Computed values

When Cu7Ge (#225) is calculated with HSE12s (remark: without LO-TO splitting), the highest zone-center phonon is 226 cm⁻¹.
When Mg2NiO3 (C2/m) is calculated with r2SCAN+U (remark: without LO-TO splitting), the highest zone-center phonon is 575 cm⁻¹.
We ran r2SCAN on Ba8HfTi7O24 (#107) (remark: has imaginary modes; without LO-TO splitting) and found that its highest zone-center phonon is 802 cm⁻¹.
When Ba3Al2Sn2 (#71) is calculated with r2SCAN (remark: without LO-TO splitting), the highest zone-center phonon is 370 cm⁻¹.
We ran r2SCAN on caesium hexafluorohafnate (#164) (remark: without LO-TO splitting) and found that its highest zone-center phonon is 581 cm⁻¹.
When InGa4P2As3 (#160) (-1.2% biaxial strain in the (0001) plane) is calculated with HSE06 (remark: without LO-TO splitting), the highest zone-center phonon is 382 cm⁻¹.
When Sn2Si3C3 (#6) (on the lattice of Ge2Si3C3) is calculated with r2SCAN (remark: without LO-TO splitting), the highest zone-center phonon is 1009 cm⁻¹.
We ran HSE06 on MgHgZn2Te4 (#115) (remark: without LO-TO splitting) and found that its highest zone-center phonon is 282 cm⁻¹.
We ran r2SCAN on potassium barium orthophosphate (#62) (remark: without LO-TO splitting) and found that its highest zone-center phonon is 1077 cm⁻¹.
We ran PET-OMAD-S (machine-learned potential) on YRh2Sn (#139) (+3% shear strain between [110] and [001]) (remark: without LO-TO splitting) and found that its highest zone-center phonon is 210 cm⁻¹.
We ran BEEF-vdW on 2H-niobium(IV) sulfide (remark: without LO-TO splitting) and found that its highest zone-center phonon is 386 cm⁻¹. Measurements on NbS2 (3-layer polytype, R3m) find a highest zone-centre phonon of 450 cm⁻¹ (Raman spectroscopy).
We ran r2SCAN on Ag2InBiI6 (R3) (remark: without LO-TO splitting) and found that its highest zone-center phonon is 128 cm⁻¹.
When NaCu2VTe4 (P-42m) is calculated with MACE-MPA-0 (machine-learned potential) (remark: without LO-TO splitting), the highest zone-center phonon is 268 cm⁻¹.
When KZrF5 (#71) is calculated with r2SCAN (remark: without LO-TO splitting), the highest zone-center phonon is 598 cm⁻¹.
When Cs3Sc2Cl9 (#167) is calculated with r2SCAN+rVV10 (remark: without LO-TO splitting), the highest zone-center phonon is 353 cm⁻¹.
When Sr2CaTe3 (Immm) is calculated with r2SCAN+rVV10 (remark: without LO-TO splitting), the highest zone-center phonon is 172 cm⁻¹.
When K2Li4PSb (#25) is calculated with PBEsol (remark: without LO-TO splitting), the highest zone-center phonon is 451 cm⁻¹.
When Y2H2SeS3 (Pm) (-1.5% uniaxial strain along [010]) is calculated with HSE06+D3(BJ) (remark: without LO-TO splitting), the highest zone-center phonon is 2661 cm⁻¹.
When Bi8Te9 (#166) is calculated with r2SCAN+rVV10 (remark: without LO-TO splitting), the highest zone-center phonon is 144 cm⁻¹.
When Sr4Mg3F14 (#189) is calculated with r2SCAN (remark: without LO-TO splitting), the highest zone-center phonon is 525 cm⁻¹.
We ran r2SCAN+rVV10 on In2GaF5 (#107) (+1% uniaxial strain along [110]) (remark: without LO-TO splitting) and found that its highest zone-center phonon is 589 cm⁻¹.
When NaCaLuH6 (#174) is calculated with PET-OMat-S+D3(BJ) (machine-learned potential) (remark: without LO-TO splitting), the highest zone-center phonon is 1259 cm⁻¹.
When Ti4Fe (#87) is calculated with PBEsol (remark: without LO-TO splitting), the highest zone-center phonon is 284 cm⁻¹.
When 1T-moly disulfide (#164) is calculated with r2SCAN+rVV10 (remark: has imaginary modes; without LO-TO splitting), the highest zone-center phonon is 401 cm⁻¹. Experimentally, MoS2 (P63/mmc) has a highest zone-centre phonon of 470 cm⁻¹ (300 K, infrared reflectivity).